Q: What unit cell volume has been measured for BaTb2NiO5 (Immm, 18 atoms per cell, diffraction)?
A: 250.3 Å³, or 13.90 Å³ per atom.

Q: What unit cell volume has been measured for HI (C2/c, Z = 16, diffraction)?
A: 925 Å³, or 28.91 Å³ per atom.